Compound  Space group  System  Theory  Remark  Result
Cs₅NiO₂(O₂)₂  P1̄  -  Boltzmann equation in r2SCAN+U  -  mean relative phonon linewidth at 300 K (BTE, r2SCAN+U) 10.04 %
zircon erbium orthovanadate  -  -  r²SCAN  -  V_zz(V) -4.07 ×10²¹ V/m²; EFG asymmetry (V) 0.00; V quadrupolar coupling magnitude 5.11 MHz; highest V NQR frequency 1.10 MHz; V_zz(O) 1.94 ×10²¹ V/m²; EFG asymmetry (O) 0.76
CuC2N3  Cmcm  +1% biaxial strain in the (001) plane  B3LYP  -  calculated E_gap 4.26 eV
Ti₂MnFe₃  R3̄m  -  r²SCAN  -  Im ε_inter at ħω = 0.5 eV 48; Im ε_inter at ħω = 0.75 eV 58; Im ε_inter at ħω = 1 eV 39; Im ε_inter at ħω = 1.25 eV 34; Im ε_inter at ħω = 1.5 eV 38; Im ε_inter at ħω = 2 eV 32
IrGa  C2/m  -  r²SCAN  -  real dielectric function ε_1(633 nm) 7.1; imaginary part of the relative permittivity at 633 nm 19
MnNi₅Ge  P4/mmm  -  r²SCAN  -  distance between the nearest nickel and germanium atoms 2.35 Å; distance between the nearest manganese and nickel atoms 2.51 Å; minimum Ni–Ni interatomic distance 2.51 Å
Co3Ni  P63/mmc  -  GGA-PBEsol  -  B_0 245 GPa
YPtCrO₅  P2₁2₁2₁  -  r2SCAN+U  -  ρ 7.84 g/cm3; formation energy with respect to competing phases 59 meV per atom
SiSb  R3m  -  LDA  -  V/N 26.8 Å³ per atom
Hf₂Rh₃In  P3̄m1  -  r²SCAN  -  resistivity–mean free path product along the worst axis 15.1 ×10⁻¹⁶ Ω m²
K₃Sc₃MoO₈  C2/m  -  r2SCAN+U shifted to the HSE06 gap  -  long-wavelength refractive index 1.94; high-frequency dielectric constant ε_∞ 3.77; n at 589 nm 2.00; long-wavelength birefringence 0.157; birefringence (λ = 589 nm) 0.182; absorption threshold for vertical transitions at α = 1 μm⁻¹ 3.46 eV
AgCuZnSiSe₄  I4̄  -  GGA-PBEsol  -  electron effective mass m* 0.08 m₀
Fr₂SeS₂  Cmc2₁  -  GGA-PBEsol  -  E_f -0.80 eV per atom
Cs₂SbI₅  I4mm  -  HSE  -  calculated E_gap 2.63 eV
VW₂O₆(1 0 0)  P4₂/mnm  -  r²SCAN  -  work function Φ 4.89 eV
C₁₂H₁₁Br₄NO₂  P2₁  -  r2SCAN+rVV10  -  electron density-of-states effective mass 3.6 m₀; effective density of states in the conduction band at 300 K 1.7e+20 per cm³; spacing of the two lowest CBs 0.01 eV; hole effective mass 19 m₀; effective hole mass for density of states calculations 13 m₀; effective valence band density of states (300 K) 1.2e+21 per cm³
NiHf2S4  Cm  electrons  r2SCAN+SOC  The undoped crystal's own electrons and holes change the coefficient by 10 μV/K or more up to 10¹⁸ per cm³ at 300 K, up to 10¹⁹ at 600 K and up to 10²⁰ at 900 K, and the second set's often at heavier doping and lower temperature too. Those values hang on the gap, and on giving electrons and holes the same relaxation time. r2SCAN usually makes a gap too narrow. HSE06 gives these bands a gap of 0.88 eV  Seebeck coefficient at 300 K and a carrier concentration of 1e+18 cm⁻³ -564 μV/K; Seebeck coefficient at 300 K and a carrier concentration of 1e+19 cm⁻³ -408 μV/K; Seebeck coefficient at 300 K and a carrier concentration of 1e+20 cm⁻³ -215 μV/K; Seebeck coefficient at 300 K and a carrier concentration of 1e+21 cm⁻³ -60 μV/K
Sr3Fe2Cu2As4  P2/c  -  r²SCAN  -  d ln M/d ln V 0.33; bulk modulus 64.8 GPa
PdNi4Ag  F-43m  -  r²SCAN  doubtful: a missing or small moment may come from starting with too little spin, or none  ρ 10.11 g/cm3; mean nearest-neighbor separation 2.486 Å; cell length a 6.658 Å; mean Ni-site bond distance (CN = 6) 2.354 Å
Cs₃Mg₂ZnAs₃(0 0 1)  Pmmn  -  HSE06, as a correction to r2SCAN+rVV10  -  surface HSE06 ionisation potential (IP) 1.45 eV; HSE06 electron affinity of the most stable surface 0.05 eV
Ta4CoAl  P4/mcc  -  r²SCAN  -  E_f -0.20 eV per atom
Ti₄Ta₂Nb₅  P1̄  -  r²SCAN  -  bare plasma frequency ω_pl 3.99 eV; r.m.s. Fermi speed 2.71 ×10⁵ m/s; ρλ 9.24 ×10⁻¹⁶ Ω m²; smallest principal plasma frequency 3.77 eV; largest principal plasma frequency 4.28 eV; best-axis ρλ 8.17 ×10⁻¹⁶ Ω m²
Li₂CaZrF₈  I4̄  ion: Mn2+  a hybrid's calculation of manganese's light (HSE06 ΔSCF on r2SCAN+U's structure, scaled to measurement)  -  emission energy E_em of Mn²⁺ 2.54 eV
Ag₂₁Te₇₉ glass  -  -  r2SCAN+rVV10  a learned potential made the glass  mass density 6.54 g/cm3